First-principles data

DFT (r2SCAN) predicts that CaGeN2 in I-42d (remark: has imaginary modes) has a minimum phonon frequency (negative if imaginary) of -39 cm⁻¹, a largest phonon frequency in the Brillouin zone of 822 cm⁻¹ and a maximum longitudinal phonon frequency at the Gamma point of 822 cm⁻¹.

PET-OMAD-S (machine-learned potential) predicts that Pt2Pb5 in R-3m has a formation energy of -0.1 eV/atom.

DFT (r2SCAN) gives Ca2RhIr3Sn4 in P-4m2 a calcium electric field gradient (Vzz) of 0.90 ×10²¹ V/m², an asymmetry parameter η of the Ca EFG tensor of 0.27, an absolute value of eQV_zz/h at the calcium nucleus of 0.888 MHz, a highest pure quadrupole resonance frequency of calcium of 0.189 MHz and an asymmetry parameter η of the Rh EFG tensor of 0.00.

r²SCAN+rVV10 predicts that SrHg(100) [Pm-3m]/PaAs2(001) [P4/nmm] has an interfacial work of separation of 1.37 J m-2, a d_min (film–substrate) of 2.90 Å and a ΔΦ (SrHg relative to PaAs2) of -0.650 eV.

When PtGe (Pnma) is measured, the formation enthalpy is -91 kJ/mol (by direct synthesis calorimetry). PBE+D3 predicts that orthorhombic platinum monogermanide has a formation energy of -0.5 eV/atom.

r²SCAN+U predicts that Mn2O3F in Amm2 (at 600 K) has a cutoff frequency for 50% of the phonon heat transport in 100 nm grains of 148 cm⁻¹ and a cutoff frequency for 90% of the phonon heat transport in 100 nm grains of 355 cm⁻¹.

r²SCAN+U gives MgFeF5 in C2/c an elastic stiffness constant C46 of 34.2 GPa.

r²SCAN + SOC predicts that ZnGaSnSb3 in Imm2 (remark: The undoped crystal's own electrons and holes change the coefficient by 10 μV/K or more up to 10¹⁹ per cm³ at 300 K, up to 10²⁰ at 600 K and up to 10²⁰ at 900 K, and the second set's often at heavier doping and lower temperature too. Those values, of which some even have their sign reversed, hang on the gap, and on giving electrons and holes the same relaxation time. r2SCAN can close a real gap) has an intrinsic thermopower at 300 K with a scattering rate proportional to the density of states of -5 μV/K, an intrinsic thermopower at 600 K with a scattering rate proportional to the density of states of -41 μV/K and an intrinsic thermopower at 900 K with a scattering rate proportional to the density of states of -56 μV/K.